DFT results

Q: What does r2SCAN+U give for KNiFeF6 (space group P4mm)?
A: The density is 3.57 g/cm³ and the energy above competing phases is 48 meV/atom.

Task: estimate the r2SCAN with spin-orbit coupling result for Hf5SbTe4 (space group Amm2).
Answer: mean spin splitting at the Fermi level in r2SCAN 88 meV

Task: estimate the r2SCAN with spin-orbit coupling result for PdK4H4Te (space group I4/mmm).
Answer: spin splitting at the conduction edge in r2SCAN 0.000 meV, spin splitting at the valence edge in r2SCAN 0.000 meV, linear coefficient of the conduction edge's spin splitting in r2SCAN 0.00 eV Å, linear coefficient of the valence edge's spin splitting in r2SCAN 0.00 eV Å and valley splitting of the valence edge in r2SCAN 0.000 meV

Q: What does r2SCAN+rVV10 give for Hf2CS MAX phase (space group P63/mmc)?
A: The energy of formation is -1.53 eV/atom.

Task: estimate the r²SCAN result for K2Cu2TiS4 (space group P42/mcm).
Answer: mean lattice thermal conductivity with one isotope of each element at 300 K by the Boltzmann equation in r2SCAN 1.88 W/(m K) and share of the heat-carrying phonons' scattering that is by four-phonon collisions at 300 K by the Boltzmann equation in r2SCAN 14 %

Q: What does GGA-PBEsol give for AuNa2 (space group I4/mcm)?
A: The logarithmic mean energy of the phonons that couple is 8.6 meV and the product of λ and the phonons' mean square energy is 30 meV².

Task: estimate the PET-OMat-S (machine-learned potential) result for TiBr2 (space group Fm-3m).
Answer: lowest optical phonon at the zone centre (negative if imaginary) 152.3 cm⁻¹

Q: What does GGA-PBEsol give for chalcopyrite LiGaTe2 (space group I-42d) (remark: doubtful)?
A: The mean electron mass is 0.50 m_e.

Task: estimate the r²SCAN result for PtCa2Sr (space group Cmcm).
Answer: volume 33.0 Å³/atom

Q: What does r²SCAN give for Sc4InN5 (space group Immm)?
A: The hole mass (harmonic mean over directions) is 0.481 m_e.

Q: What does r2SCAN+rVV10 with independent particles and HSE06's gap give for SnNaI3 (space group R3c)?
A: The electronic permittivity by independent particles is 5.83, the spread of the onset of absorption between polarisations is 0.24 eV and the absorption coefficient at 589 nm is 2.62 per μm.

Q: What does DFT-LDA give for a sheet of Ti2N2ClBr (space group Pmm2) (3 layers)?
A: The cleavage energy is 0.17 J/m2.

Task: estimate the r²SCAN result for KNa2Zn3P3 (space group P63/mmc).
Answer: density 3.25 g/cm³, energy above competing phases 0 meV/atom and cohesive energy 2.52 eV/atom

Task: estimate the PET-OMat-S (machine-learned potential) result for ordered Ta0.5Nb0.5N (space group P-6m2) (remark: without LO-TO splitting).
Answer: top optical phonon 624 cm-1

Q: What does r²SCAN give for Fe2N (space group P63/mmc)?
A: The density is 7.03 g/cm³, the energy above competing phases is 121 meV/atom, the cohesive energy is 4.69 eV/atom and the states at Fermi level is 0.20 per eV per atom.
In experiments on Fe2N (phase not stated), the density is 7.08 g/cm³ (X-ray density).

Q: What does r²SCAN give for Cu2LiP2 (space group I4/mmm)?
A: The resistivity times mean free path, ρλ (along c) is 16.54 10⁻¹⁶ Ω m².

Q: What does GGA-PBEsol give for Cu2Al3 (space group P-3m1) (-1% biaxial strain in the (0001) plane)?
A: The resistivity from phonons at 300 K (in the basal plane) is 6.323 μΩ cm, the resistivity from phonons at 300 K (along c) is 8.032 μΩ cm, the electron-phonon coupling constant λ is 0.233 and the electrons' mean free path at 300 K is 20.97 nm.

Q: What does r2SCAN+rVV10 give for Y2SiTe (space group R-3m)?
A: The net moment is 0.00 μB/atom.

Task: estimate the PET-MAD-S 1.6 (machine-learned potential) result for BeTe (space group F-43m).
Answer: volume 22.7 Å³/atom

Task: estimate the r²SCAN result for InCu4Y (space group F-43m).
Answer: volume 15.4 Å³/atom

Task: estimate the r2SCAN+D4 result for PSO2F5 (space group P1).
Answer: volume 14.5 Å³/atom

Q: What does GGA-PBEsol give for orthorhombic OsB2 (space group Pmmn) (-1.2% biaxial strain in the (010) plane)?
A: The electron-phonon coupling constant λ is 0.474 and the electrons' mean free path at 300 K is 6.719 nm.
Measurements on unstrained OsB2 (Pmmn) find an electron–phonon coupling constant of 0.5 (by McMillan's formula, inverted McMillan formula).

Q: What does GGA-PBEsol give for Ca3MgPd2Cd4 (space group P4/mbm)?
A: The energy of formation is -0.49 eV/atom.

Q: What does r2SCAN+rVV10 give for RuPSe (space group P2_1/c)?
A: The calculated least direct gap is 1.57 eV.

Task: estimate the r2SCAN+rVV10 result for Cd5Cu2Cs4Se8 (space group I222).
Answer: density 5.57 g/cm³ and cohesive energy 3.01 eV/atom

Q: What does r2SCAN+rVV10 give for Tl2NaSbTe4 (space group I-42m)?
A: The net moment is 0.00 μB/atom.

Q: What does GGA-PBEsol give for ordered K0.25Na0.75F (space group Pm-3m)?
A: The density is 2.640 g/cm³, the mean distance to the nearest neighbour is 2.437 Å, the lattice constant a is 4.874 Å, the mean distance from Na to its 6 nearest neighbours is 2.437 Å and the mean distance from K to its 6 nearest neighbours is 2.437 Å.

Task: estimate the r2SCAN+rVV10 result for CdS2O7 (space group C2/c).
Answer: volume 14.8 Å³/atom

Task: estimate the GGA-PBEsol result for Zr2TaC2N (space group P3m1).
Answer: phonon-limited resistivity at 300 K 30.2 μΩ cm

Task: estimate the RPBE result for Sb (space group Cmce).
Answer: density of states within about 0.4 eV of the Fermi level 0.251 states/eV per atom

Task: estimate the r²SCAN result for ZnHgSiTe4 (space group I-4).
Answer: density 6.07 g/cm³, energy above competing phases 6 meV/atom and cohesive energy 2.50 eV/atom

Q: What does r2SCAN+rVV10 give for alpha-KHF2?
A: The energy of formation is -2.46 eV/atom.
Experimentally, it has a formation enthalpy of -927.7 kJ/mol (298.15 K).